GaGeSe (#166), T = 300 K / r2SCAN+rVV10 / phonon thermal conductivity (κph): 14 W/(m K) / lattice thermal conductivity κ_pure of isotopically pure material: 15 W/(m K) / lattice thermal conductivity at a crystallite size of 100 nm: 7.0 W/(m K) / lattice thermal diffusivity αL: 8.6 mm²/s / isochoric volumetric heat capacity: 1.61 MJ/(m³ K) / anharmonic phonon linewidth as a percentage of phonon frequency (weighted by heat capacity): 0.63
HfCoP (#62) / r2SCAN / ρ_calc: 11.10 g/cm³ / signed distance to the hull of all other phases (positive above): -91 meV/atom / atomisation energy per atom: 5.92 eV atom⁻¹ / DOS(EF): 0.10 per eV per atom
C₈H₅F₃O₂ (#14) / r2SCAN+rVV10 shifted to the HSE06 gap / principal refractive index at 589 nm (28° from a): 1.65 / refractive index nb at 589 nm: 1.69 / refractive index n for 589 nm light polarised at 47° to the c axis: 1.90
Rb₂TbYO₄ (#164), Zr dopant on a Tb site (Zr_Tb) / r2SCAN with HSE06 band edges (remark: further charges may be stable) / free-to-bound emission linewidth at room temperature (hole capture in charge state 0): 0.64 eV
Sc₄PdGa₃ (#123) / r2SCAN / shear modulus: 41.0 GPa / E: 107 GPa / negative ratio of transverse to axial strain: 0.31 / ρ_calc: 5.57 g/cm³ / bulk modulus of elasticity: 91.7 GPa / universal anisotropic index: 1.8
a-Si₃₂Te₆₈ (at.%) / r2SCAN (remark: a learned potential made the glass) / dielectric constant κ (static): 10.871
CsKPbO₃ (#15) / r2SCAN / EFG Vzz (Cs): 8.89 ×10²¹ V/m² / EFG asymmetry parameter η at the Cs site: 0.49 / Cs NQCC (absolute value): 0.737 MHz / highest ν_NQR(Cs): 0.154 MHz / EFG Vzz (K): 1.97 ×10²¹ V/m² / EFG asymmetry parameter η at the K site: 0.66
Sr2YSbO6 (P21/c), La on Sr's site, in the growth that favours it most / r2SCAN with HSE06 band edges / formation energy E_f of the defect with charge +1 for a Fermi level at the top of the valence band: -3.13 eV / formation energy E_f of the defect with charge -1 for a Fermi level at the top of the valence band: 6.68 eV
La₂MnTiS₆ (#14), T = 300 K / r2SCAN / frequency at 50% cumulative lattice thermal conductivity for 100 nm grains: 50 1/cm / frequency at 90% cumulative lattice thermal conductivity for 100 nm grains: 174 1/cm
a-(ZnO)₀.₈₇₆(Ga₂O₃)₀.₀₆₇(Al₂O₃)₀.₀₅₆ / r2SCAN+rVV10 (remark: a learned potential made the glass; this method failed its lab check; its conductivities tend to be low) / AF thermal conductivity at 600 K: 0.840 W/(m K)
ZrCuAu2 (Pmmn) / r2SCAN / B0: 154 GPa
CoNi2PtN (P4/mmm) / r2SCAN / net spin moment: 0.65 μ_B/atom
tetragonal PbTiO3 (P4mm) / HSE06, corrected for spin-orbit coupling / formation energy from the elements: -2.31 eV atom⁻¹; vs observed: formation enthalpy = -1194 kJ/mol, or -2.476 eV/atom (298 K, Kubaschewski's thermochemical tables)
C₇H₆ClNO₄S (#2), -1.5% strain along the [001] axis, no transverse cell relaxation / r2SCAN+D3(BJ) / σ (uniaxial, tension positive): -0.265 GPa
Al2GeO5 (Cmcm) / PET-MAD-S 1.6+D3(BJ) (machine-learned potential) / lowest q = 0 optical phonon frequency ν_opt (minus sign if imaginary): 161.8 1/cm / directionally averaged lattice thermal conductivity κL at room temperature: 9.877 W/(m K) / average lattice thermal conductivity of the isotopically pure crystal at room temperature: 9.942 W/(m K)
Mo2Ga2C (P63/mmc), neutral C vacancy, C-rich / r2SCAN / formation energy without structural relaxation: 1.13 eV / change in total magnetization: 0.0 μ_B